DFT results

Sc4SeN3 (space group Pm-3m) was studied in PET-OMAD-S (machine-learned potential), where its Hill-averaged shear modulus GH equals 117.8 GPa, its polycrystalline Young's modulus (Hill) equals 285.5 GPa, its highest Gamma-point phonon wavenumber of the calculated cell equals 520.6 cm^-1, its Poisson's ratio (Voigt–Reuss–Hill average) equals 0.212, its polycrystalline longitudinal elastic wave velocity vl equals 8.305 km s⁻¹ and its vt (polycrystal) equals 5.021 km s⁻¹.
Within PBEsol, tetragonal ordered SrHf₀.₅Ti₀.₅O₃ (space group P4/mmm, #123) (-0.5% [100] uniaxial strain) is found to have a cell volume per atom of 12.8 A^3/atom.
rhombohedral CrBO₃ (space group R3̄c, #167) was studied in r²SCAN+rVV10, where its heat of formation equals -2.58 eV per atom.
monoclinic Be₃Ti₄Si₃ (space group P2₁/m, #11) was studied in r²SCAN, where its total magnetic moment per atom equals 0.00 μB per atom.
rhombohedral KNbB₂O₆ (space group R3̄m, #166) was studied in r²SCAN, where its total magnetic moment per atom equals 0.00 μB per atom.
Within PBE, zinc blende GaN (space group F4̄3m, #216) (uniaxially strained by +2.4% along [001], zero transverse strain) is found to have a calculated smallest valence-to-conduction band gap at the same k-point of 1.352 eV. Measurements on unstrained GaN (zinc blende, F-43m) find a band gap of 3.28 eV (direct).
Within PBEsol, tetragonal Zn₂MgO₃ (space group I4/mmm, #139) is found to have an a of 3.012 angstrom, a cell length c of 12.74 angstrom, a crystal density of 5.836 g/cm3 and an average distance from each atom to its closest neighbor of 2.119 angstrom.
ZnTe, doped with 10^18.85 cm⁻³ Li and 10^20.7 cm⁻³ S, grown at 1000 °C with anion share 1 was studied in HSE (33% exact exchange) defect energies in mass action (remark: in holes, at the solubility limit), where its log₁₀(doping limit/cm⁻³) equals 19.84.
zinc blende GaP (space group F4̄3m, #216) (at 2 gigapascals) was studied in GFN1-xTB (tight binding), where its cell volume per atom equals 21.9 A^3/atom. Experimentally, GaP (F-43m) at ambient pressure has a volume of 20.24 Å³/atom (diffraction).
Within r²SCAN, from the optical spectrum, hexagonal MgB (space group P6₃/mmc, #194) is found to have a plasma frequency of the Drude term of 5.27 eV.
Within LDA, half-Heusler AlLiGe is found to have a heat of formation of -0.33 eV per atom.
A nanosheet of monoclinic ordered Hf₀.₅Zr₀.₂₅Ti₀.₂₅S₂ (space group C2/m, #12) (N = 2 layers) was studied in PBE+D3(BJ), where its cleavage energy Ecl equals 0.45 J/m2.
ZrTaCN (space group P3m1) was studied in PBEsol, where its heat of formation equals -1.18 eV per atom.
4H-SiC, doped with 10^20.2 cm⁻³ Al and 10^19 cm⁻³ N, grown at 1600 °C with anion share 1 was studied in HSE06 with charged-cell correction, where its acceptor transition level relative to the VBM equals 0.213 eV.
Within r²SCAN, orthorhombic NbZrAs (space group Pnma, #62) is found to have a crystal density of 7.85 g/cm3, a cohesive energy (E_coh) of 5.99 eV per atom and a DOS at the Fermi level of 0.464 per eV per atom.
Within r²SCAN+U, perovskite CoNaF₃ is found to have a total magnetic moment per atom of 0.00 μB per atom.